Formula  Symmetry  System  Theory  Result  lab value
AlZnPt₂Ca₂  Ibam, #72  -  r2SCAN  energy above hull 29 meV/atom; cohesive energy 4.35 eV/atom; states at Fermi level 0.42 per eV per atom; unenhanced Sommerfeld coefficient 6.00 mJ/(mol K²); density 7.51 g/cm³; formation energy with spin-orbit coupling -0.898 eV/atom  -
Heusler AlTiRu₂  -  -  r2SCAN  energy above hull 0.0 meV/atom; cohesive energy 6.05 eV/atom; states at Fermi level 0.88 per eV per atom; unenhanced Sommerfeld coefficient 8.24 mJ/(mol K²); density 8.30 g/cm³  -
Ca2Cu3AuAl4  P-4m2  -  r2SCAN  energy above hull 97 meV/atom; cohesive energy 3.73 eV/atom; states at Fermi level 0.43 per eV per atom; unenhanced Sommerfeld coefficient 10.2 mJ/(mol K²); density 5.22 g/cm³; formation energy with spin-orbit coupling -0.378 eV/atom  -
kappa-FeMo₄Zr₉  -  -  r2SCAN  energy above hull 38 meV/atom; cohesive energy 5.64 eV/atom; states at Fermi level 0.94 per eV per atom; unenhanced Sommerfeld coefficient 31.1 mJ/(mol K²); density 7.42 g/cm³  -
layered perovskite Sr2MoO4  I4/mmm  +2% uniaxial strain along [001], other dimensions held  PBEsol+DMFT  electronic heat capacity coefficient γ 11.025 mJ/(mol K²)  Sr2MoO4 (I4/mmm): Sommerfeld coefficient 11.97 mJ/(mol K²) (below 10 K, by heat-pulse calorimetry, on a polycrystal)
Zn₄MgS₅  P3m1, #156  -  r²SCAN, quasi-harmonic to first order, at constant pressure, with the electrons' part, if any  heat capacity at constant pressure at 300 K by r2SCAN 225 J/(mol K)  -
CrBeEr₃S₇  P6₃, #173  -  r2SCAN  isochoric heat capacity (50 K) 64 J/(mol K); isochoric heat capacity (100 K) 146 J/(mol K); isochoric heat capacity (200 K) 233 J/(mol K); isochoric heat capacity (298 K) 265 J/(mol K); isochoric heat capacity (600 K) 289 J/(mol K); isochoric heat capacity (1000 K) 295 J/(mol K)  -
Bi₃PtPd₄Sr₂  P-4m2, #115  -  r2SCAN  energy above hull 78 meV/atom; cohesive energy 3.81 eV/atom; states at Fermi level 0.54 per eV per atom; unenhanced Sommerfeld coefficient 12.6 mJ/(mol K²); density 9.92 g/cm³; formation energy with spin-orbit coupling -0.509 eV/atom  -
AlInIr₂  P4/mmm, #123  -  r2SCAN  energy above hull 42 meV/atom; cohesive energy 5.64 eV/atom; states at Fermi level 0.32 per eV per atom; unenhanced Sommerfeld coefficient 3.00 mJ/(mol K²); density 14.46 g/cm³; formation energy with spin-orbit coupling -0.555 eV/atom  -
NiIrMo₂  Pmmm, #47  -  PBEsol+DMFT  electronic heat capacity coefficient γ 8.492 mJ/(mol K²)  -
TaFeGe  Pnma  (010) surface, 3.8 Å film  PBEsol+DMFT  electronic heat capacity coefficient γ 12.657 mJ/(mol K²)  -
AuIr₂Ta₂  P4/mbm, #127  -  r2SCAN  energy above hull 55 meV/atom; cohesive energy 7.18 eV/atom; states at Fermi level 0.55 per eV per atom; unenhanced Sommerfeld coefficient 6.45 mJ/(mol K²); density 18.55 g/cm³; formation energy with spin-orbit coupling -0.477 eV/atom  -
Zr₂YCa₃N₆  C2/m, #12  -  r2SCAN  energy above hull 60 meV/atom; cohesive energy 5.79 eV/atom; states at Fermi level 0.52 per eV per atom; unenhanced Sommerfeld coefficient 14.5 mJ/(mol K²); density 4.76 g/cm³  -
C₇H₇CoNO₆  C2/c, #15  -  r²SCAN+rVV10  isochoric heat capacity (50 K) 44 J/(mol K); isochoric heat capacity (100 K) 103 J/(mol K); isochoric heat capacity (200 K) 183 J/(mol K); isochoric heat capacity (298 K) 244 J/(mol K); isochoric heat capacity (600 K) 370 J/(mol K); isochoric heat capacity (1000 K) 447 J/(mol K)  -
RuIr  Pmma, #51  -  PBEsol+DMFT  electronic heat capacity coefficient γ 4.506 mJ/(mol K²)  -
GaLiCo₄Ge₂  P4/mmm, #123  -  PBEsol+DMFT  electronic heat capacity coefficient γ 15.040 mJ/(mol K²)  -
La6CoTe2  P-62m  -  r²SCAN+rVV10  energy above hull 37 meV/atom; cohesive energy 4.74 eV/atom; states at Fermi level 0.77 per eV per atom; unenhanced Sommerfeld coefficient 16.38 mJ/(mol K²); density 7.11 g/cm³; formation energy with spin-orbit coupling -0.804 eV/atom  -
LaZn2  Fd-3m  -  r2SCAN  energy above hull 46 meV/atom; cohesive energy 2.65 eV/atom; states at Fermi level 0.41 per eV per atom; unenhanced Sommerfeld coefficient 2.91 mJ/(mol K²); density 7.15 g/cm³  -
Pt₂SrSi  P6₂22, #180  -  r2SCAN  energy above hull 0.0 meV/atom; cohesive energy 5.51 eV/atom; states at Fermi level 0.35 per eV per atom; unenhanced Sommerfeld coefficient 3.32 mJ/(mol K²); density 10.36 g/cm³; formation energy with spin-orbit coupling -1.026 eV/atom  -
RhZnBi₂O₆  R3, #146  -  r2SCAN  energy above hull 69 meV/atom; cohesive energy 4.05 eV/atom; states at Fermi level 0.23 per eV per atom; unenhanced Sommerfeld coefficient 5.5 mJ/(mol K²); density 9.00 g/cm³; formation energy with spin-orbit coupling -1.107 eV/atom  -
GaCoGe  P4/nmm, #129  -  r2SCAN  vibrational entropy (50 K) 6.0 J/(mol K); vibrational entropy (100 K) 26.7 J/(mol K); vibrational entropy (200 K) 65.4 J/(mol K); vibrational entropy (298 K) 92.4 J/(mol K); vibrational entropy (600 K) 142.8 J/(mol K); vibrational entropy (1000 K) 180.6 J/(mol K)  -
Ni3Ge2  R-3m  -  r2SCAN  energy above hull 6 meV/atom; cohesive energy 4.61 eV/atom; states at Fermi level 0.60 per eV per atom; unenhanced Sommerfeld coefficient 7.00 mJ/(mol K²); density 8.24 g/cm³  -
Zr2Fe2Al  C2/m  -  PBEsol+DMFT  electronic heat capacity coefficient γ 14.210 mJ/(mol K²)  -
AgKSe  Cmcm, #63  element: Ag  r²SCAN+rVV10, harmonic  ratio of the lowest phonon gap's upper edge to its lower (1 if there is no gap) by r2SCAN 1.18; zero-point energy by r2SCAN 20.3 meV per atom; vibrational entropy at 298 K by r2SCAN 137.4 J/(mol K); mean frequency of Ag's vibrations by r2SCAN 88 cm⁻¹; mean force constant of Ag by r2SCAN with dispersion forces 84 N/m; root-mean-square displacement of Ag along one axis at 0 K by r2SCAN 0.0534 Å  -
Zn₅Cu₄Pd  P4/mmm, #123  -  r2SCAN  energy above hull 12 meV/atom; cohesive energy 2.90 eV/atom; states at Fermi level 0.28 per eV per atom; unenhanced Sommerfeld coefficient 6.5 mJ/(mol K²); density 8.95 g/cm³  -
PdV₈  I4/mmm, #139  at 3 gigapascals  PBEsol+DMFT  electronic heat capacity coefficient γ 27.135 mJ/(mol K²)  -
Ni₄Ba₃Ge₄  Immm, #71  -  r2SCAN  energy above hull 159 meV/atom; cohesive energy 4.04 eV/atom; states at Fermi level 0.65 per eV per atom; unenhanced Sommerfeld coefficient 16.8 mJ/(mol K²); density 6.52 g/cm³  -
2H-SiC  P6₃mc, #186  initially wurtzite  PET-OMAD-S (machine-learned potential)  entropy at 298.15 K 17.206 J/(mol K)  SiC (6-layer polytype, P63mc): standard entropy 16.5 J/(mol K) (298.15 K, evaluated compilation)
PdRh₅Sc₆  Immm, #71  -  r2SCAN  energy above hull 10 meV/atom; cohesive energy 5.66 eV/atom; states at Fermi level 0.48 per eV per atom; unenhanced Sommerfeld coefficient 13.6 mJ/(mol K²); density 7.36 g/cm³  -
AlGaPd₂Co₂Ti₂  P-4m2, #115  -  PBEsol+DMFT  electronic heat capacity coefficient γ 34.792 mJ/(mol K²)  -
PtPd₅Hf₂  Pbam, #55  -  r2SCAN  energy above hull 6 meV/atom; cohesive energy 5.79 eV/atom; states at Fermi level 0.11 per eV per atom; unenhanced Sommerfeld coefficient 2.16 mJ/(mol K²); density 14.22 g/cm³; formation energy with spin-orbit coupling -0.922 eV/atom  -
Pt₄Ni₃Al  I4/mmm, #139  -  PBEsol+DMFT  electronic heat capacity coefficient γ 51.608 mJ/(mol K²)  -